Calculated properties

Task: estimate the r2SCAN result for the Mg-Fe-Pt compound Mg$_2$FePt$_9$ [#123].
Answer: energy above the convex hull 1 meV/atom, cohesive energy (E$_{coh}$) 5.46 eV atom⁻¹, N(E$_F$) 0.81 per eV per atom, bare electronic specific heat coefficient γ 22.9 mJ/(mol K²), ρ 17.18 g cm⁻³ and energy of formation including the spin-orbit interaction -0.496 eV atom⁻¹

Experiment gives Ta4AlC3 (P63/mmc) a volume of 12.64 Å³/atom (293 K, diffraction), a density of 13.18 g/cm³, a bulk modulus of 260 GPa and a heat capacity of 185 J/(mol K) (β, ceramic, 298 K).
Task: estimate the r2SCAN result for Ta4AlC3 [P63/mmc].
Answer: 300 K volume 12.87 Å³/atom, density at 300 K 12.68 g cm⁻³, bulk modulus without zero-point or thermal effects 246 GPa, bulk modulus at 0 K 242 GPa, bulk modulus at 300 K 239 GPa and C$_p$(300 K) 157.6 J/(mol K)

Task: estimate the r2SCAN result for Ru$_5$W$_2$SiB$_2$ [#127].
Answer: energy above the convex hull 0.0 meV/atom, cohesive energy (E$_{coh}$) 6.85 eV atom⁻¹, N(E$_F$) 0.37 per eV per atom, bare electronic specific heat coefficient γ 8.7 mJ/(mol K²), ρ 12.64 g cm⁻³ and energy of formation including the spin-orbit interaction -0.391 eV atom⁻¹

Task: estimate the r2SCAN result for BiCu$_3$Se$_4$ (bismuth copper selenide) [#31].
Answer: phonon contribution to the entropy (T = 50 K) 60.8 J/(mol K), phonon contribution to the entropy (T = 100 K) 141.6 J/(mol K), phonon contribution to the entropy (T = 200 K) 258.4 J/(mol K), phonon contribution to the entropy (T = 298 K) 333.6 J/(mol K), phonon contribution to the entropy (T = 600 K) 470.4 J/(mol K) and phonon contribution to the entropy (T = 1000 K) 571.2 J/(mol K)

Q: What does r2SCAN give for BiScIrO$_6$ (bismuth scandium iridium oxide) [#163]?
A: The constant-volume heat capacity at 50 K is 36.0 J/(mol K), the constant-volume heat capacity at 100 K is 77.4 J/(mol K), the constant-volume heat capacity at 200 K is 141.3 J/(mol K), the constant-volume heat capacity at 298 K is 175.5 J/(mol K), the constant-volume heat capacity at 600 K is 209.7 J/(mol K) and the constant-volume heat capacity at 1000 K is 218.7 J/(mol K).

Q: What does r2SCAN give for PbNb$_2$F$_{11}$ (lead niobium fluoride) [#72]?
A: The energy above the convex hull is 35 meV/atom, the cohesive energy (E$_{coh}$) is 4.96 eV atom⁻¹, the N(E$_F$) is 0.10 per eV per atom, the bare electronic specific heat coefficient γ is 3.4 mJ/(mol K²), the ρ is 4.54 g cm⁻³ and the energy of formation including the spin-orbit interaction is -3.122 eV atom⁻¹.

Q: What does PBEsol+DMFT give for Zn$_4$NiPtScLa [#38]?
A: The electronic specific-heat coefficient γ is 8.832 mJ/(mol K²).

Task: estimate the r2SCAN result for RuIrB$_2$ (ruthenium iridium boride) [#187].
Answer: energy above the convex hull 21 meV/atom, cohesive energy (E$_{coh}$) 6.75 eV atom⁻¹, N(E$_F$) 0.30 per eV per atom, bare electronic specific heat coefficient γ 2.88 mJ/(mol K²), ρ 12.62 g cm⁻³ and energy of formation including the spin-orbit interaction -0.292 eV atom⁻¹

Q: What does PBEsol+DMFT give for PdBr$_4$ (palladium bromide) [#109]?
A: The electronic specific-heat coefficient γ is 10.875 mJ/(mol K²).

Q: What does r²SCAN+rVV10 give for PaHSeCl [R3m]?
A: The energy above the convex hull is 26 meV/atom, the cohesive energy (E$_{coh}$) is 4.80 eV atom⁻¹, the N(E$_F$) is 0.43 per eV per atom, the bare electronic specific heat coefficient γ is 4.00 mJ/(mol K²), the ρ is 6.70 g cm⁻³ and the energy of formation including the spin-orbit interaction is -1.495 eV atom⁻¹.

Q: What does PBEsol+DMFT give for Ti$_2$RuSi$_2$ (titanium ruthenium silicide) [#12]?
A: The electronic specific-heat coefficient γ is 8.230 mJ/(mol K²).

Task: estimate the r2SCAN result for EuNpO$_4$ (europium neptunium oxide) [#166].
Answer: energy above the convex hull 0.0 meV/atom, cohesive energy (E$_{coh}$) 6.37 eV atom⁻¹, N(E$_F$) 0.49 per eV per atom, bare electronic specific heat coefficient γ 6.90 mJ/(mol K²), ρ 9.57 g cm⁻³ and energy of formation including the spin-orbit interaction -3.415 eV atom⁻¹

Task: estimate the PBEsol+DMFT result for the (100) surface plane of HfCoSi (hafnium cobalt silicide) [#129] (t$_{film}$ = 7.4 Å).
Answer: electronic specific-heat coefficient γ 7.494 mJ/(mol K²)

Task: estimate the r2SCAN result for HoScS$_3$ (holmium scandium sulfide) [#62].
Answer: constant-volume heat capacity at 50 K 28.0 J/(mol K), constant-volume heat capacity at 100 K 66.0 J/(mol K), constant-volume heat capacity at 200 K 102.0 J/(mol K), constant-volume heat capacity at 298 K 113.5 J/(mol K), constant-volume heat capacity at 600 K 121.5 J/(mol K) and constant-volume heat capacity at 1000 K 123.5 J/(mol K)

Q: What does r2SCAN give for Ag$_2$SiP$_2$ [#122]?
A: The constant-volume heat capacity at 50 K is 41.0 J/(mol K), the constant-volume heat capacity at 100 K is 68.0 J/(mol K), the constant-volume heat capacity at 200 K is 97.5 J/(mol K), the constant-volume heat capacity at 298 K is 110.0 J/(mol K), the constant-volume heat capacity at 600 K is 120.5 J/(mol K) and the constant-volume heat capacity at 1000 K is 123.0 J/(mol K).

Q: What does PBEsol+DMFT give for the Fe-Co-Mn compound Fe$_3$CoMn$_2$ [#123] (at p = 10 GPa)?
A: The electronic specific-heat coefficient γ is 36.030 mJ/(mol K²).

Task: estimate the PBEsol+DMFT result for the Mg-Pd compound MgPd$_5$ [#65] (at p = 4.5 GPa).
Answer: electronic specific-heat coefficient γ 10.368 mJ/(mol K²)

Task: estimate the r2SCAN result for the Y-Ag-Zn compound Y$_3$Ag$_2$Zn$_7$ [#166].
Answer: energy above the convex hull 49 meV/atom, cohesive energy (E$_{coh}$) 2.70 eV atom⁻¹, N(E$_F$) 0.53 per eV per atom, bare electronic specific heat coefficient γ 15.1 mJ/(mol K²) and ρ 7.07 g cm⁻³

Q: What does r²SCAN+rVV10 give for Na$_3$PaPu$_2$Se$_6$ (sodium protactinium plutonium selenide) [#12]?
A: The energy above the convex hull is 2 meV/atom, the cohesive energy (E$_{coh}$) is 4.52 eV atom⁻¹, the N(E$_F$) is 0.70 per eV per atom, the bare electronic specific heat coefficient γ is 19.9 mJ/(mol K²), the ρ is 6.60 g cm⁻³ and the energy of formation including the spin-orbit interaction is -1.674 eV atom⁻¹.

Q: What does r2SCAN give for Pd$_8$Ga$_2$Ge (palladium gallium germanide) [#71]?
A: The energy above the convex hull is 57 meV/atom, the cohesive energy (E$_{coh}$) is 4.32 eV atom⁻¹, the N(E$_F$) is 0.37 per eV per atom, the bare electronic specific heat coefficient γ is 9.6 mJ/(mol K²) and the ρ is 10.69 g cm⁻³.

Q: What does r2SCAN give for Zr$_6$PdTe$_2$ (zirconium palladium telluride) [#189]?
A: The energy above the convex hull is 0.0 meV/atom, the cohesive energy (E$_{coh}$) is 5.43 eV atom⁻¹, the N(E$_F$) is 0.50 per eV per atom, the bare electronic specific heat coefficient γ is 10.53 mJ/(mol K²), the ρ is 7.66 g cm⁻³ and the energy of formation including the spin-orbit interaction is -0.673 eV atom⁻¹.

Q: What does PET-OMAD-S (machine-learned potential) give for antiperovskite AlY$_3$C?
A: The lowest Γ-point phonon frequency excluding acoustic modes (imaginary reported as negative) is 101.6 cm^-1, the average linear thermal expansion coefficient at 300 K is 10.19 ppm/K, the Grüneisen parameter at 300 K is 1.436, the heat capacity at constant pressure (300 K) is 114.75 J/(mol K) and the entropy (298.15 K) is 159.50 J/(mol K).

Task: estimate the r2SCAN result for the Ca-Rh-Ga compound CaRhGa$_6$ [#123].
Answer: energy above the convex hull 13 meV/atom, cohesive energy (E$_{coh}$) 3.54 eV atom⁻¹, N(E$_F$) 0.29 per eV per atom, bare electronic specific heat coefficient γ 5.52 mJ/(mol K²) and ρ 6.31 g cm⁻³

Task: estimate the r2SCAN result for the Ca-Zn-Ga compound Ca$_4$ZnGa$_3$ [#25].
Answer: energy above the convex hull 18 meV/atom, cohesive energy (E$_{coh}$) 2.75 eV atom⁻¹, N(E$_F$) 0.52 per eV per atom, bare electronic specific heat coefficient γ 9.76 mJ/(mol K²) and ρ 3.50 g cm⁻³

Task: estimate the r2SCAN result for the Pd-Cu-In compound Pd$_6$CuIn [#123].
Answer: energy above the convex hull 33 meV/atom, cohesive energy (E$_{coh}$) 4.12 eV atom⁻¹, N(E$_F$) 0.92 per eV per atom, bare electronic specific heat coefficient γ 17.36 mJ/(mol K²) and ρ 11.26 g cm⁻³

Task: estimate the r2SCAN result for the V-Rh-Ga compound VRh$_6$Ga$_5$ [#65].
Answer: energy above the convex hull 3 meV/atom, cohesive energy (E$_{coh}$) 4.98 eV atom⁻¹, N(E$_F$) 0.32 per eV per atom, bare electronic specific heat coefficient γ 9.1 mJ/(mol K²) and ρ 10.33 g cm⁻³

Task: estimate the r2SCAN result for Ti5Ta2Nb4 [C2/m].
Answer: energy above the convex hull 65 meV/atom, cohesive energy (E$_{coh}$) 5.85 eV atom⁻¹, N(E$_F$) 1.45 per eV per atom, bare electronic specific heat coefficient γ 37.6 mJ/(mol K²), ρ 8.28 g cm⁻³ and energy of formation including the spin-orbit interaction 0.061 eV atom⁻¹

Q: What does r²SCAN+U+rVV10 give for C4H6NiO6 [P21/c]?
A: The phonon contribution to the entropy (T = 50 K) is 14 J/(mol K), the phonon contribution to the entropy (T = 100 K) is 49 J/(mol K), the phonon contribution to the entropy (T = 200 K) is 126 J/(mol K), the phonon contribution to the entropy (T = 298 K) is 190 J/(mol K), the phonon contribution to the entropy (T = 600 K) is 352 J/(mol K) and the phonon contribution to the entropy (T = 1000 K) is 512 J/(mol K).

Task: estimate the r²SCAN+rVV10 result for La4SiSbS2 [P2/m, #10].
Answer: energy above the convex hull 59 meV/atom, cohesive energy (E$_{coh}$) 5.61 eV atom⁻¹, N(E$_F$) 0.30 per eV per atom, bare electronic specific heat coefficient γ 5.60 mJ/(mol K²), ρ 5.50 g cm⁻³ and energy of formation including the spin-orbit interaction -1.782 eV atom⁻¹

Q: What does r2SCAN give for TiRu4Ga3 [I4/mmm]?
A: The energy above the convex hull is 0.0 meV/atom, the cohesive energy (E$_{coh}$) is 5.34 eV atom⁻¹, the N(E$_F$) is 0.81 per eV per atom, the bare electronic specific heat coefficient γ is 15.20 mJ/(mol K²) and the ρ is 10.04 g cm⁻³.

Task: estimate the PBEsol+DMFT result for the Co-Ni-Al compound Co$_4$NiAl$_3$ [#99].
Answer: electronic specific-heat coefficient γ 158.32 mJ/(mol K²)

Task: estimate the r2SCAN result for LaSiF [#63].
Answer: energy above the convex hull 0.0 meV/atom, cohesive energy (E$_{coh}$) 5.60 eV atom⁻¹, N(E$_F$) 0.19 per eV per atom, bare electronic specific heat coefficient γ 1.35 mJ/(mol K²) and ρ 5.32 g cm⁻³